Calculations on cubic double perovskite Sr2CrNbO6 with r²SCAN+U yield a formation energy per atom of -3.13 eV atom⁻¹.
With r²SCAN with HSE06 band edges, we obtain for Va_{N} in chalcopyrite CaGeN2 (remark: The perfect crystal gains by a distortion that a defect or a carrier set off in another calculation, so it is probably unstable at 0 K, and these numbers are for the undistorted form) a number of unpaired electrons (q = +3) of 0.00, a number of unpaired electrons (q = +2) of 1, a number of unpaired electrons (q = +1) of 0.00, a number of unpaired electrons (q = 0) of 1 and a number of unpaired electrons (q = -1) of 0.00.
With SevenNet-0 (machine-learned potential), we obtain for rhombohedral B5PAsSb3 (R3m) a lowest ω_opt(Γ) (< 0 if imaginary) of 51.82 1/cm.
With r2SCAN, we obtain for Sr2Pd3Zn6 (P-62m) an interband imaginary permittivity ε″ at 3 eV of 6.3 and an interband imaginary permittivity ε″ at 5 eV of 3.3.
Calculations on orthorhombic CaScO(BO3) (Pnma) with r2SCAN yield an average on-site force constant of Ca of 150 N/m, an average on-site force constant of Sc of 248 N/m, an average on-site force constant of B of 616 N/m and an average on-site force constant of O of 283 N/m.
Calculations on Al_{Mg}–Li_{Mg} in magnesia (MgO) with HSE06 yield a net spin moment at charge +1 of 1 μ_B and a net spin moment at charge 0 of 0 μ_B.
Calculations on cubic Pt3Tl (Pm-3m) with LDA yield a formation energy per atom of -0.04 eV atom⁻¹.
Calculations on rhombohedral LaHCl2 (R3m) with r²SCAN+rVV10 yield a La–H nearest-neighbor distance of 2.33 Å and a La–Cl nearest-neighbor distance of 2.93 Å.
Calculations on tetragonal RbZn4As3 (P4/mmm) with HSE06 yield a high-frequency dielectric constant of 9.26, a refractive index n of 3.04, a birefringence Δn of 0.586, a below-bandgap Fresnel reflectance of 0.255 and an electronic polarisability of 31.4 Å³ per formula unit.
Calculations on LiLa2PtO6 (P21/c) with r2SCAN yield a N(EF) of 0.35 per eV per atom.
With r2SCAN, we obtain for rhombohedral Mg5Ag5Zn2 (R-3m) an average volume of magnesium atoms by Bader partitioning of 6.8 Å³, an average volume of silver atoms by Bader partitioning of 28.8 Å³ and an average volume of zinc atoms by Bader partitioning of 19.8 Å³.
With r2SCAN, we obtain for orthorhombic Cs4Sn2Br3Cl9 (Cmm2) a modulus of rigidity of 6 GPa and an elastic modulus of 16 GPa.
Calculations on cubic Pa6NCl15 (Im-3m) with r²SCAN+rVV10 yield a NV (300 K) of 1.5e+20 per cm³, a separation of the two highest valence bands in the VBM spin channel of 0.00 eV and a separation of the valence-band edges of the two spin channels of 0.08 eV.
Calculations on rhombohedral Rb3Y3ThTe8 (R-3m) with r²SCAN+rVV10 yield a formation energy per atom of -1.60 eV atom⁻¹.
Calculations on orthorhombic Ag3Sb (Pmmn) with r2SCAN yield a length of lattice vector a of 4.885 Å, a b of 5.989 Å, a c of 5.323 Å, a mass density of 9.498 g cm⁻³, a nearest-neighbor distance averaged over all atoms of 2.954 Å and a distance from silver to the closest atom in its first coordination shell of 2.939 Å. In the lab, Ag3Sb (Pmmn) shows a = 4.85, b = 5.99, c = 5.24 Å (diffraction, on the paper's own axes). In the lab, Ag3Sb (orthorhombic) shows a density of 9.8 g/cm³.
Calculations on tetragonal Au2AgZn (P4/mmm) with PBEsol yield a density of electronic states g(E) within roughly 0.2 eV on either side of the Fermi level of 0.272 states/eV per atom and a ⟨vF⟩ of 10.46 10⁵ m/s.
With PET-OMat-S+D3(BJ) (machine-learned potential), we obtain for monoclinic InGaAl3Sb5 (Cm) a θD from elastic constants of 245.4 K.
With r²SCAN+rVV10, we obtain for monolayer MoS2 on Pt3Sn(111) an unrelaxed work of separation W_sep of 1.031 J m-2, a monolayer–substrate separation of 2.535 Å, a contact work function of 5.264 eV and a ΔE_vac on adding the sheet of -0.385 eV.
Calculations on hexagonal Ni3N (10-11) on monoclinic As2Se3 (010) with r²SCAN+rVV10 with HSE06 band edges (remark: this method failed a lab check: a barrier's change between two metals on one substrate) yield an n-type barrier height of 1.09 eV and a p-type barrier height of 0.873 eV.
Calculations on tetragonal AlInP2 (100) [zincblende (110)] deposited on orthorhombic Ag2SO4 (011) with r²SCAN+rVV10 yield an ideal work of separation of 1.65 J m-2, a shortest film–substrate distance of 1.83 Å and a potential step due to the interface dipole of 1.18 eV.
With r2SCAN, we obtain for orthorhombic Ti2MnRh3 (Cmmm) an unscreened Drude plasma energy of 4.11 eV, a lowest principal unscreened plasma frequency of 3.09 eV, a ħω of the lowest plasmon of 11.18 eV, a solar absorptance at zero transmittance of 44 %, a daylight transmittance of a 10 nm film of 18 % and a bandwidth of hyperbolic dispersion of 0.00 eV.
Calculations on cubic La3YO (Pm-3m) with r²SCAN+rVV10 (remark: metallic, and in good metals electrons carry most of the heat) yield a Wiedemann–Franz estimate of the electron thermal conductivity in r2SCAN at room temperature of 20 W/mK, a Pugh's ductility index (B/G) of 1.83, a longitudinal sound velocity of 3.88 km/s, a shear-wave speed cs of 2.18 km/s, a vm of 2.43 km/s, a θ_Debye of 240 K and a minimum lattice thermal conductivity κ_min of 0.50 W/mK.
With r²SCAN+rVV10, we obtain for tetragonal Ba2RuIrGe2 (P-4m2) a 450 nm reflectance of 40 %, a 550 nm reflectance of 36 %, a 633 nm reflectance of 37 % and a 650 nm reflectance of 39 %.
Calculations on TaRuRh2 (P4/mmm) with r2SCAN yield a modulus of rigidity of 161 GPa, an elastic modulus of 407 GPa, a Poisson's ratio σ of 0.27, a mass density of 14 g cm⁻³, a bulk modulus B of 291 GPa and an A^U of 0.61.
Calculations on rhombohedral Na2Fe3Cl8 (R-3) with r²SCAN+U yield a mh (∥ ab) of 12 m₀.
With HSE06, we obtain for trigonal Cs2Ce2Se3S (P3m1) a theoretical E_gap of 2.96 eV.
With PBEsol, we obtain for Au5SiSb (P4/mmm) (remark: without LO-TO splitting) a highest phonon wavenumber at q = 0 (without LO–TO splitting) of 251 1/cm.
Calculations on the (001) facet of orthorhombic Sr3BiP (Pnma) (terminated by 2 Sr, with Sr beneath, from the bulk band edges) with r²SCAN+rVV10 yield a surface ionisation energy of 3.07 eV.
Calculations on KAgNpS3 (Cmcm) with HSE06 yield a theoretical E_gap of 1.99 eV.
With r²SCAN+rVV10, we obtain for orthorhombic Tl2HgCl3F (Immm) an electron DOS effective mass of 0.56 m₀, a conduction band effective density of states Nc at room temperature of 1.1e+19 per cm³, a CB1–CB2 separation of 2.82 eV, an effective mass of holes of 0.64 m₀, a valence-band density-of-states effective mass of 1.7 m₀ and a NV (300 K) of 5.5e+19 per cm³.
With HSE03, we obtain for orthorhombic YGaO3 (Imma) a theoretical E_gap of 5.37 eV.
With r²SCAN+rVV10, we obtain for defect chalcopyrite CdAl2Se4 (I-4) a 1D u_rms(Cd) at 0 K of 0.045 Å, a 1D u_rms(Al) at 0 K of 0.053 Å and a 1D u_rms(Se) at 0 K of 0.044 Å.